First-principles data

Within DFT-LDA, the (110) facet of gallium(III) sulfide (Ga2S3) (Imm2) (13.7 Å film) is found to have an E_surf of 0.59 J m-2.
GeSi2O6 (C222) (+2% biaxial strain in the (100) plane) was studied in HSE06@PBE, where its theoretical direct band gap equals 6.383 eV.
TaMoW2 (P4/mmm) was studied in GGA-PBE, where its theoretical E_gap equals 0.00 eV.
tantalum (Ta) (Im-3m) (+2% biaxial strain in the (001) plane) was studied in spline MEAM (force field), where its total energy per atom referenced to zero strain equals 11.27 meV/atom and its average in-plane stress (tensile positive) equals 4.716 GPa.
tellurium dioxide (TeO2) (P212121) was studied in HSE, where its theoretical minimum vertical gap between the valence and conduction bands equals 4.41 eV and its theoretical E_gap with SO coupling equals 4.13 eV. In experiments on TeO2 (alpha-TeO2 (paratellurite), P41212), the smallest direct gap is 3.79 eV (powder, diffuse reflectance spectroscopy). In experiments on TeO2 (α, P41212), the optical gap is 3.75 eV.
rock-salt barium sulfide (-1% biaxial strain in the (001) plane) was studied in PBE+D3(BJ), where its volume per atom equals 31.9 Å³/atom. Experiment gives unstrained BaS (Fm-3m) a volume of 32.58 Å³/atom (diffraction).
Ti5CuSb2 (I4/mcm) was studied in r2SCAN+rVV10, where its theoretical E_gap equals 0.00 eV.
Within GGA-PBE, HfSbNS (P21/m) is found to have a D_calc of 6.94 g/cm3, an energy relative to competing phases of 114 meV/atom and a cohesive energy (E_coh) of 5.37 eV atom⁻¹.
Within GGA-PBEsol, NaZnAs (P4/nmm) (-1.5% biaxial strain in the (001) plane) is found to have a wavenumber of the lowest-lying optical phonon at the Brillouin zone centre (negative if imaginary) of 68.05 cm^-1, an orientation-averaged phonon thermal conductivity at 300 K of 2.823 W m⁻¹ K⁻¹, a κ_lat ⊥ c at 300 K of 3.411 W m⁻¹ K⁻¹, a c-axis κ_lat at 300 K of 1.646 W m⁻¹ K⁻¹ and an isotopically pure lattice thermal conductivity κ_pure at 300 K, averaged over x, y and z of 2.837 W m⁻¹ K⁻¹.
Fe2Ge (Pbcm) was studied in r²SCAN, where its formation energy equals 0.04 eV atom⁻¹.
NaScTi2O6 (P4/mmm) was studied in vdW-DF-C09 (remark: doubtful), where its electron effective mass equals 0.55 mₑ.
Within r²SCAN, LaTaO4 (Cmc21) is found to have an ε(0) of 47.7. In the lab, LaTaO4 (monoclinic P21/c) shows a static permittivity of 21.2 (ceramic, 300 K, infrared reflectivity fit).